## IrFe in No. 141
r²SCAN + SOC results
anisotropy constant K: 8.60 MJ/m³
magnetic anisotropy energy (MAE): 1.4 meV per magnetic atom

## Bi2Te3 on PbBi2Te4
r²SCAN+rVV10 with HSE06 band edges results
remark: this method failed a lab check: barrier for holes
valence band discontinuity ΔE<sub>v</sub> (positive if higher in PbBi<sub>2</sub>Te<sub>4</sub>): 0.0417 eV

## Be<sub>2</sub>TeS in No. 122
r2SCAN results
dν/dP of the highest-wavenumber mode: 8.7 cm-1/GPa
mode Grüneisen parameter γ(ω<sub>max</sub>): 1.10
minimum phonon Gruneisen parameter with a low-frequency cutoff of 50 cm-1: 0.2
K: 75 GPa

## Sr<sub>6</sub>YAlB<sub>6</sub>O<sub>18</sub> in No. 148, Li replacing Sr, under the most favorable growth conditions for the defect
r²SCAN with HSE06 band edges results
remark: further charges may be stable
formation energy at the VBM for charge state 0: 1.85 eV
formation energy at the VBM for charge state -1: 3.54 eV

## ZnAg<sub>2</sub>Pt<sub>5</sub>B<sub>2</sub> in No. 127
r2SCAN results
electric field gradient (EFG) V<sub>zz</sub> at silver nuclei: -1.91 ×10²¹ V/m²
electric field gradient (EFG) V<sub>zz</sub> at zinc nuclei: 1.42 ×10²¹ V/m²
electric field gradient asymmetry η at the zinc nucleus: 0.00
magnitude of the Zn quadrupole coupling constant: 4.18 MHz
highest Zn NQR frequency: 1.26 MHz

## amorphous Y2O3/Al2O3-doped SiO2 (7.4 mol% Y2O3 and 6.2 mol% Al2O3)
r2SCAN results
remark: a learned potential made the glass
static relative permittivity: 5.696

## Li2Mn3GaO8 in C2/m
r²SCAN+U results
Pugh ratio (K/G): 1.84
longitudinal wave speed c<sub>L</sub>: 7.26 km s⁻¹
transverse speed of sound: 4.08 km s⁻¹
average sound velocity: 4.54 km s⁻¹
θ<sub>Debye</sub>: 628 K
theoretical minimum κ<sub>L</sub>: 1.9 W m-1 K-1

## Ga<sub>2</sub>Pd<sub>2</sub>TiMg in No. 164
r2SCAN results
stiffness coefficient c<sub>11</sub>: 225 GPa
stiffness coefficient c<sub>12</sub>: 134 GPa
stiffness coefficient c<sub>13</sub>: 47.9 GPa
stiffness coefficient c<sub>33</sub>: 122 GPa
stiffness coefficient c<sub>44</sub>: 28.4 GPa
stiffness coefficient c<sub>14</sub>: -9.8 GPa

## CuSO4 in Pnma
r²SCAN+U results
ρ<sub>calc</sub>: 3.90 g/cm^3
energy relative to the most stable decomposition products: -65 meV per atom
lab value: density 3.89 g/cm³ (chalcocyanite, calculated from the cell, X-ray cell)

## HgNaKI<sub>4</sub> in No. 11
r²SCAN+rVV10 results
ΔE<sub>f</sub>: -1.0 eV/atom

## MoRePAs<sub>3</sub> in No. 8
r²SCAN+SOC results
calculated band-gap energy: 0.0 eV

## K3Cu2MgF9 in Cmcm
r2SCAN results
modulus of elasticity in shear: 27 GPa
E: 71 GPa

## CrV<sub>3</sub>Ge<sub>4</sub> in No. 146, double counting: fixed, bands: r2scan, kelvin: 600
r²SCAN+DMFT at 600 K with a fixed double counting results
proportion of states on the magnetic ions at the poorer edge of the DMFT band gap, defined as 0 if the gap is absent or set by a broad band: 0.00 %

## lithium copper fluorosulfate in No. 15
r2SCAN results
F<sub>vib</sub>(50 K): 81 meV per atom
F<sub>vib</sub>(100 K): 80 meV per atom
F<sub>vib</sub>(200 K): 70 meV per atom
F<sub>vib</sub>(298 K): 54 meV per atom
F<sub>vib</sub>(600 K): -29 meV per atom
F<sub>vib</sub>(1000 K): -193 meV per atom

## GaB<sub>3</sub>N<sub>4</sub> in No. 215
BEEF-vdW results
cell volume per atom: 7 Å³/atom

## SnPd<sub>2</sub>Tb<sub>2</sub> in No. 127
r2SCAN results
density of states at the Fermi level with spin-orbit coupling: 0.51 per eV per atom

## ilmenite-type VCuO<sub>3</sub> in No. 148
r2SCAN results
optical dielectric constant: 17.6
ionic dielectric constant ε<sub>ion</sub>: 18.9
real part of the refractive index: 4.19
refractive index anisotropy (Δn): 0.573
reflectivity below the band gap: 0.378
electronic part of the polarisability (α<sub>el</sub>): 9.97 Å³ per formula unit

## lead(II) sulfate in No. 62, free carriers (electrons)
HSE06 + SOC results
highest power factor normalised by the relaxation time at room temperature: 14 ×10¹⁰ W/(m K² s)
highest power factor normalised by the relaxation time at 600 K: 24 ×10¹⁰ W/(m K² s)
highest power factor normalised by the relaxation time at 900 K: 28 ×10¹⁰ W/(m K² s)

## CdPb<sub>5</sub>S<sub>6</sub> in No. 164
SevenNet-l3i5 (machine-learned potential) results
C<sub>44</sub>: 28.85 GPa
polycrystalline Poisson's ratio ν (Hill average): 0.339
polycrystalline longitudinal sound velocity: 3.419 km s⁻¹
polycrystalline transverse sound velocity: 1.688 km s⁻¹
θ<sub>D</sub> from elastic constants: 190.6 K

## Al<sub>2</sub>YInN<sub>4</sub> in No. 156
PBEsol results
cell volume per atom: 13 Å³/atom

## CsCuNiF5 in Imma
r²SCAN+U results
NN Cu–F separation: 1.87 Å
NN Ni–F separation: 2.01 Å
NN Cs–F separation: 2.98 Å

## SrYScTe4 in P2/m, electrons
HSE06 + SOC results
Seebeck coefficient at 600 K and a carrier concentration of 1e+18 cm⁻³: -555 uV/K
Seebeck coefficient at 600 K and a carrier concentration of 1e+19 cm⁻³: -360 uV/K
Seebeck coefficient at 600 K and a carrier concentration of 1e+20 cm⁻³: -187 uV/K
Seebeck coefficient at 600 K and a carrier concentration of 1e+21 cm⁻³: -71 uV/K

## LaBa<sub>3</sub>Sb<sub>2</sub>O<sub>9</sub> in No. 164
r2SCAN results
unscreened free-carrier plasma energy ħω_p: 2.09 eV
minimum principal-axis bare plasma energy ħω_p,min: 0.59 eV
lowest plasmon excitation energy: 1.18 eV
interband transition threshold: 1.99 eV
width of the transparent window on the high-energy side of the plasmon: 0.81 eV
solar absorptance α<sub>s</sub> (opaque): 80 %

## Rh<sub>3</sub>Y<sub>2</sub>Ge in No. 194
r2SCAN results
position of the reflectivity dip: 660 nm
reflectance at the dip: 53 %

## SnZr<sub>7</sub> in No. 225
r2SCAN results
intensity reflection coefficient at 450 nm: 54 %
intensity reflection coefficient at 550 nm: 52 %
intensity reflection coefficient at 633 nm: 53 %
intensity reflection coefficient at 650 nm: 54 %

## AlSc<sub>2</sub>YN<sub>4</sub> in No. 166, under biaxial strain of -1.6% in the (10-10) plane
r2SCAN results
cell volume per atom: 11 Å³/atom

## In<sub>2</sub>CoGeO<sub>6</sub> in No. 146, T = 600 K
r²SCAN+U results
cutoff frequency for 50% of the phonon heat transport: 61 cm^-1
cutoff frequency for 90% of the phonon heat transport: 155 cm^-1

## GaFeBi<sub>2</sub>O<sub>6</sub> in No. 8
r²SCAN+U results
m<sub>e</sub>*: 0.43 m_e

## KTaO3 in Pm-3m, +1% biaxial strain in the (110) plane, other dimensions held
HSE06 results
calculated lowest direct band-gap energy E<sub>dir</sub>: 4.070 eV
E<sub>strain</sub>: 3.641 meV per atom
⟨σ<sub>∥</sub>⟩ (tension positive): 4.891 GPa
lab value: unstrained KTaO3 (Pm-3m): smallest direct gap 4.35 eV (single crystal, spectroscopic ellipsometry)

## epsilon-indium monoselenide in No. 187, uniaxial ε_[0001] = -3%, ε<sub>⊥</sub> = 0
M06-HF results
calculated band-gap energy: 5.7 eV
lab value: unstrained InSe (P-6m2): band gap 1.31 eV (4 K, near-band-edge photoluminescence peak)

## SnLiSbS<sub>4</sub> in No. 74
r2SCAN results
calculated smallest direct gap: 1.02 eV
calculated E<sub>gap</sub> with SO coupling: 0.13 eV

## Ba2CeRhO6 in Fm-3m
HSE06 results
calculated band-gap energy: 0.9 eV